Simulation summary

V (Im-3m) by DFT (LDA) → average volume per atom 12.5 A^3/atom [experimental value: volume 13.86 Å³/atom (diffraction)]
Zr4Os3Cl2 (P-4m2) by DFT-PBE → average volume per atom 21.1 A^3/atom